DFT results

Pnma BiF3(101) on P42/mbc PdSe(110) by r2SCAN+rVV10 => shortest distance across 3.00 Å
CuZn(110) on La-ended La2SiO5(010) (X1 oxyorthosilicate structure) by r2SCAN+rVV10 (remark: this method failed a lab check: a work of adhesion's change between two substrates) => work of separation 0.95 J/m², work of adhesion (at most twice the metal's surface energy) 0.95 J/m², contact angle 114 degrees
C6H11BrO2 (P21/c) by r2SCAN+rVV10 => volume 9.1 Å³ per atom; vs experimental value: volume = 9.80 Å³/atom (200 K, diffraction)
BaSi7N10 (Pc), interstitial Si by DD-RSH-CAM => transition level above valence band (+2/+1) 3.38 eV, transition level below conduction band (+2/+1) 2.93 eV, transition level above valence band (+1/0) 4.13 eV, transition level below conduction band (+1/0) 2.18 eV, transition level above valence band (0/-2) 4.82 eV, transition level below conduction band (0/-2) 1.49 eV
crystalline WC on amorphous Al2O3 with 2 O/nm² between them by r²SCAN (remark: a learned potential made the glass; this method failed its lab check) => effective work function 5.019 eV
barium palladium germanide (Ba2Pd5Ge4) (Fmmm) by r²SCAN => mean Bader charge (Ba) 1.33 e, mean Bader charge (Pd) -0.56 e, mean Bader charge (Ge) 0.04 e
BiScTeO6 (P-31c) by r²SCAN => computed least direct gap 2.63 eV, computed band gap with spin-orbit coupling 2.34 eV
intermetallic Cu3Zn2Ga (Cmmm) by r²SCAN => volume 12.6 Å³ per atom